Experiment gives CuAlO2 (delafossite, R-3m) at ambient pressure a linear thermal expansion coefficient of 11.2 10⁻⁶/K (along a, 298 to 1273 K), a linear thermal expansion coefficient of 4.1 10⁻⁶/K (along c) and a linear thermal expansion coefficient of 4.1 10⁻⁶/K (along c, 298 to 1273 K). At the PET-OMAD-S (machine-learned potential) level, 3R-CuAlO2 (at 8 GPa) shows a lowest Γ-point phonon frequency excluding acoustic modes (imaginary reported as negative) of 136.4 1/cm, a linear CTE α_avg (300 K) of 5.345 ×10⁻⁶ K⁻¹, a basal-plane linear expansion coefficient α⊥ at 300 K of 8.773 ×10⁻⁶ K⁻¹, a c-axis coefficient of thermal expansion (CTE) at 300 K of -1.512 ×10⁻⁶ K⁻¹, a heat-capacity-weighted average of the mode Grüneisen parameters at 300 K of 1.072 and a constant-pressure heat capacity at 300 K of 69.44 J/(mol K). In the lab, Au (Fm-3m) shows a Grüneisen parameter of 2.95 (295 K, thermodynamic definition). In the lab, Au (fcc, Fm-3m) shows a linear thermal expansion coefficient of 14.1 10⁻⁶/K (273 to 373 K), a heat capacity of 25.5 J/(mol K) (273 to 373 K) and a standard entropy of 47.5 J/(mol K) (298 K). According to PET-OMAD-S (machine-learned potential), 4H-Au (P6_3/mmc) has a lowest Γ-point phonon frequency excluding acoustic modes (imaginary reported as negative) of 28.12 1/cm, a linear CTE α_avg (300 K) of 16.26 ×10⁻⁶ K⁻¹, a heat-capacity-weighted average of the mode Grüneisen parameters at 300 K of 3.280, a constant-pressure heat capacity at 300 K of 25.71 J/(mol K) and a 298.15 K entropy of 48.63 J/(mol K). At the DFT-PBEsol level, LiAlGe (F-43m) shows a lowest Γ-point phonon frequency excluding acoustic modes (imaginary reported as negative) of 292.6 1/cm, a linear CTE α_avg (300 K) of 13.72 ×10⁻⁶ K⁻¹, a heat-capacity-weighted average of the mode Grüneisen parameters at 300 K of 1.196, a constant-pressure heat capacity at 300 K of 66.72 J/(mol K) and a 298.15 K entropy of 73.26 J/(mol K). Experimentally, IrO2 (P42/mnm) at ambient pressure has a linear thermal expansion coefficient of 1.7 10⁻⁶/K (along c, 300 K) and a heat capacity of 57.3 J/(mol K) (298 K). Experimentally, IrO2 (tetragonal, P42/mnm) at ambient pressure has a standard entropy of 51 J/(mol K) (298 K). According to DFT-PBEsol, rutile-type IrO2 (at 9 GPa) has a lowest Γ-point phonon frequency excluding acoustic modes (imaginary reported as negative) of 150.6 1/cm, a linear CTE α_avg (300 K) of 1.867 ×10⁻⁶ K⁻¹, a heat-capacity-weighted average of the mode Grüneisen parameters at 300 K of 0.681, a constant-pressure heat capacity at 300 K of 51.33 J/(mol K) and a 298.15 K entropy of 48.36 J/(mol K).